HSE06 predicts that a (001)-oriented surface of Sr<sub>2</sub>MgMoO<sub>6</sub> (strontium magnesium molybdate) (space group I4/m) (MgMoO<sub>4</sub> termination above Sr<sub>2</sub>O<sub>2</sub>, from the bulk band edges) has an E<sub>vac</sub> − E<sub>CBM</sub> of 3.50 eV. r2SCAN+rVV10 with HSE06 band edges predicts that the orthorhombic PdSi(101)/cubic PbTe(100) interface (remark: this method failed a lab check: a barrier's change between two metals on one substrate) has a Φ<sub>Bp</sub> of 0.561 eV. r2SCAN gives CaRu<sub>2</sub>Ge<sub>2</sub> (space group I4/mmm) a one-dimensional rms displacement of Ca atoms at 298 K of 0.098 Å, a one-dimensional rms displacement of Ru atoms at 298 K of 0.067 Å and a one-dimensional rms displacement of Ge atoms at 298 K of 0.072 Å. r2SCAN gives La<sub>13</sub>Gd<sub>3</sub>O<sub>24</sub> (space group C2) a m<sub>e</sub>* of 0.74 m0. r2SCAN+rVV10 predicts that Ca<sub>2</sub>CeN<sub>2</sub> (space group R-3m) has an unscreened Drude plasma energy of 2.49 eV, a minimum unscreened plasma energy over polarizations of 0.84 eV, a lowest plasmon excitation energy of 10.12 eV, a solar absorptivity of the opaque material of 70 %, a luminous transmittance T<sub>lum</sub> for a 10 nm thin film of 65 % and a width of the photon-energy range with hyperbolic dispersion of 0.55 eV. r2SCAN+U gives PbNi(SeO<sub>3</sub>)<sub>2</sub> (space group Pnma) a mean Ni spin moment together with the spin it induces in its surroundings of 2 μ_B. r2SCAN gives Pd<sub>5</sub>Se<sub>4</sub> (space group P2<sub>1</sub>/c) a shear modulus μ of 29.7 GPa, a Young's modulus of 81.8 GPa, a Poisson's coefficient ν of 0.38, a crystal density of 8.32 g/cc, a bulk modulus of 109 GPa and a universal anisotropy index A^U of 1.6. r2SCAN predicts that Sr<sub>2</sub>Zn(SeO<sub>3</sub>)<sub>3</sub> (space group P-1) has a band gap pressure coefficient of -26.1 meV/GPa, a calculated change in band gap per unit volumetric strain of 1.20 eV and a bulk modulus of 46.2 GPa. HSE06 predicts that C<sub>2</sub>H<sub>6</sub>SeSCl<sub>2</sub> (space group P2<sub>1</sub>) has an ε<sub>inf</sub> of 3.38, a refractive index n of 1.84, a birefringence of 0.281, a below-gap reflectance of 0.087 and an electronic polarisability of 17.5 Å³ per formula unit. r2SCAN+D3 predicts that hcp Dy (space group P63/mmc) has a unit-cell parameter a of 3.574 Å and a c of 5.702 Å. As measured, it has a = 3.59, c = 5.647 Å (hcp). r2SCAN+rVV10 predicts that RbGe<sub>3</sub>As<sub>3</sub> (space group Pnma) has a nearest-neighbour bond length d(Ge–As) of 2.42 Å and a nearest-neighbour bond length d(Rb–As) of 3.42 Å. r2SCAN+rVV10 predicts that MnP-structured NiGe(210) covered by Sn(100) has a work of separation of 1.70 J m-2, a work of adhesion (capped at twice the metal surface energy) of 1.19 J m-2, an equilibrium contact angle of 0 deg and an equilibrium interfacial distance d<sub>0</sub> of 1.87 Å. r2SCAN+U predicts that Li<sub>2</sub>CoFeO<sub>4</sub> (space group C2/c) has a T<sub>CW</sub> of 121 K. SevenNet-0 (machine-learned potential) gives Co2PdFe9 (space group P4/mmm) (remark: without LO-TO splitting) a highest optical phonon frequency at Γ of 279 cm⁻¹. HSE03+SOC gives K<sub>5</sub>AuO<sub>2</sub>Se (space group P4/mmm) a lowest zone-center optical phonon frequency (negative if imaginary) of 58.29 cm⁻¹. r2SCAN predicts that LaPtGe (space group P-6m2) has a width of the photon-energy range with hyperbolic dispersion of 0.00 eV and an average interband ε₂ between 800 and 2500 nm of 28. r2SCAN+rVV10 predicts that Pu<sub>3</sub>Br<sub>3</sub>F<sub>5</sub> (space group P-62m) has a magnetic moment at the Pu site of 4.69 μ_B. r2SCAN+D4 gives AlTi<sub>4</sub>N<sub>3</sub> (space group P6<sub>3</sub>/mmc) (remark: without LO-TO splitting) a highest optical phonon frequency at Γ of 620 cm⁻¹. Experimentally, AlTi4N3 (P63/mmc) has a highest zone-centre phonon of 592 cm⁻¹ (300 K, Raman scattering). r2SCAN predicts that ScGa (space group Cmcm) has a shear modulus μ of 52 GPa and a Young's modulus of 129 GPa. r2SCAN+rVV10 predicts that Rb<sub>5</sub>PdAuO<sub>2</sub> (space group P4/mmm) has an orbital-resolved DOS at E<sub>F</sub> for Pd 4d (eV⁻¹ per Pd atom) of 1.62, an orbital-resolved DOS at E<sub>F</sub> for Au 5d (eV⁻¹ per Au atom) of 0.001 and an orbital-resolved DOS at E<sub>F</sub> for O 2p (eV⁻¹ per O atom) of 0.87. HSE06 gives KH<sub>2</sub>PO<sub>4</sub> (KDP) (space group P2<sub>1</sub>/c) a calculated band gap of 7.31 eV. Experiment gives KH2PO4 (I-42d) a band gap of 6.95 eV (298 K). HSE06 + spin-orbit coupling gives InAs/In0.8125Al0.125Ga0.0625As on InP(001) a conduction band offset of In<sub>0.8125</sub>Al<sub>0.125</sub>Ga<sub>0.0625</sub>As with respect to InAs of 0.192 eV, a valence band offset of InAs with respect to In<sub>0.8125</sub>Al<sub>0.125</sub>Ga<sub>0.0625</sub>As of 0.125 eV, a calculated bandgap of InAs of 0.319 eV and a calculated bandgap of In<sub>0.8125</sub>Al<sub>0.125</sub>Ga<sub>0.0625</sub>As of 0.635 eV. r2SCAN gives the (011) surface of MnFeSi2 (space group P21) a surface energy γ of 1.83 J m-2. r2SCAN predicts that Zr<sub>3</sub>S<sub>4</sub> (space group Cmmm) has an unscreened Drude plasma energy of 5.10 eV, a minimum unscreened plasma energy over polarizations of 4.58 eV, a lowest plasmon excitation energy of 20.30 eV, a Q<sub>LSP</sub> (−ε′/ε″) at 633 nm of 1.4, a solar absorptivity of the opaque material of 37 % and a luminous transmittance T<sub>lum</sub> for a 10 nm thin film of 65 %.